crystal	space group	method	remark	ΔH$_{f}$ [eV/atom]	experimental value
Y3Zr3Sb5As	Cm	PET-MAD-S 1.6 (machine-learned potential)	-	-1.1	-
tetragonal V$_{2}$Mn$_{2}$SrO$_{8}$	I4$_{1}$cd, tetragonal	r2SCAN+U	-	-2.6	-
rhombohedral Rh$_{3}$Se$_{8}$	R$\bar{3}$, rhombohedral	r2SCAN+rVV10	-	-0.5	-
tetragonal AlFe$_{2}$La$_{2}$	P4/mbm, tetragonal	r2SCAN	-	0.0	-
trigonal Cd$_{2}$LiK$_{3}$H$_{8}$	P$\bar{3}$m1, trigonal	r2SCAN	-	-0.2	-
tetragonal Ni$_{7}$VSb$_{2}$As$_{2}$	I4/mmm, tetragonal	r2SCAN	-	-0.2	-
Mg2ZrTiO6	C2/m	AM05	doubtful: it includes the strain energy of another functional's geometry	-3.0	-
tetragonal Zr$_{2}$HfCN$_{2}$	I4mm, tetragonal	rMS-RPBEl	doubtful: it includes the strain energy of another functional's geometry	-1.4	-
V5Zn2C3	R-3m	r2SCAN	-	-0.5	-
monoclinic KSb	P2$_{1}$/c, monoclinic	r2SCAN+rVV10	-	-0.6	formation enthalpy -83 kJ/mol (298 K, thermochemical tables)
cubic AlAu$_{2}$Y	Fm$\bar{3}$m, cubic	PET-OMAD-S (machine-learned potential)	-	-0.7	-
triclinic UCr$_{3}$Na$_{4}$O$_{14}$	P$\bar{1}$, triclinic	r2SCAN+rVV10	-	-2.3	-
SnPtS4	P-3m1	r2SCAN+rVV10	doubtful: it includes the strain energy of another functional's geometry	-0.5	-
cubic In$_{3}$AlSe$_{4}$	Pm$\bar{3}$m, cubic	MACE-MPA-0 (machine-learned potential)	-	-0.4	-
NpCl5	I4/m	r2SCAN+rVV10	-	-1.8	-
trigonal Mo$_{4}$Zr$_{4}$Ge$_{3}$C$_{5}$	P$\bar{3}$m1, trigonal	PBEsol	-	-0.5	-
monoclinic CrVZr$_{4}$N$_{6}$	C2/m, monoclinic	HSE06	doubtful	-1.4	-
Al4SnC2Se	P-6m2	PBEsol	-	-0.1	-
monoclinic NiSr$_{2}$I$_{6}$	C2/m, monoclinic	rVV10	-	-1.5	-
rhombohedral PtY$_{2}$Se	R3m, rhombohedral	r2SCAN+rVV10	-	-1.6	-
hexagonal RhLa	P6$_{3}$/mmc, hexagonal	r2SCAN	-	-0.8	RhLa (Cmcm): formation enthalpy -113 kJ/mol (298 K, high temperature calorimetry)
monoclinic AlBiB$_{2}$O$_{6}$	C2/c, monoclinic	r2SCAN	-	-2.4	-
tetragonal MoGeSi	P4/nmm, tetragonal	r2SCAN	-	-0.3	-
tetragonal Ru$_{4}$Ac$_{8}$O$_{19}$	P$\bar{4}$, tetragonal	PBEsol	-	-2.5	-